formula; space group; system; method; volume [Å³/atom]; observed
EuZn2Sb2; P-3m1; -; r2SCAN+rVV10; 25.9; -
CBrN; R3m; -; DFT-LDA; 19.1; -
fluorite-type CoSi2; Fm-3m; +2% biaxial strain in the (001) plane; OFR2; 12.7; unstrained CoSi2 (Fm-3m): volume 12.87 Å³/atom (diffraction)
Na2MgUSe4; P2/m; -; r2SCAN+rVV10; 24.3; -
orthorhombic Na3SbO; Cmc21, #36; -; r2SCAN+rVV10; 23.5; -
monoclinic Ag4C2S3O3; Pm, #6; -; DFT (PBEsol); 17.8; -
Nb2Cr; I4/mcm; -; DFT (PBEsol); 16.0; -
monoclinic CaGa2GeO6; C2/c, #15; -; r2SCAN meta-GGA; 13.0; -
orthorhombic Y2TiPt2In3; Amm2, #38; -; r2SCAN meta-GGA; 21.6; -
trigonal Hf3Mo2Se9Te; P3m1, #156; under an applied pressure of 0.5 GPa; r2SCAN+rVV10; 23.4; -
Cu12As4S13 tennantite; -; -; r2SCAN meta-GGA; 18.0; volume 18.24 Å³/atom (diffraction)
orthorhombic Mn4SiB4; Immm, #71; -; r2SCAN meta-GGA; 8.7; -
NiPo; P4/nmm; -; r2SCAN+rVV10; 22.5; -
monoclinic Rb2Mo(O2)4; P21/c, #14; -; r2SCANh; 16.1; -
Ba3SrTa2O9; P63/m; at 3 GPa; optPBE-vdW; 16.4; Ba3SrTa2O9 (P63/m) at ambient pressure: volume 16.35 Å³/atom (diffraction)
monoclinic CaNi3(P2O7)2; P21/c, #14; -; r2SCAN+U; 11.0; -